compound; symmetry; system; theory; remark; result; expt.
InNi2Mg; P63/mmc; -; DFT-LDA; doubtful: it includes the strain energy of another functional's geometry; formation energy -0.2 eV per atom; -
FeLa2MgSe6; R-3; -; DFT (PBEsol); -; lowest optical phonon at the zone centre (negative if imaginary) 63.68 cm⁻¹; -
ordered chalcopyrite zinc tin phosphide; -; aluminum substitutional on zinc, in the growth that favours it most; r2SCAN with HSE06 band edges; -; formation energy with Fermi level in mid gap 0.21 eV; -
TlBe2MoF8; R-3; -; r2SCAN+U shifted to the HSE06 gap; -; "onset of direct absorption at 1 per μm 5.43 eV; computed onset above band gap 0.82 eV; onset of direct absorption at 10 per μm 6.43 eV; direct absorption at 589 nm 0.00 per μm; efficiency of an ideal solar cell 0.5 μm thick by direct absorption 0.0 %"; -
Cd3SrO4; Cmmm; -; HISS; -; "computed band gap by HISS 2.27 eV; computed excess of the least direct gap over the band gap by HISS 0.01 eV"; -
InAgSiSe4; I-4; -; r2SCAN+rVV10 shifted to the HSE06 gap; -; "refractive index at 589 nm (across c) 2.81; refractive index at 589 nm (along c) 2.74"; -
vanadium ditelluride (VTe2); Pnnm; -; DFT (PBEsol); not the ground state; volume 23 Å³ per atom; VTe2 (C2/m): volume = 24.47 Å³/atom (diffraction)
Nb3RhIr2; P4/mmm; -; DFT (r2SCAN); -; resistivity times mean free path along worst axis 7.77 ×10⁻¹⁶ Ω m²; -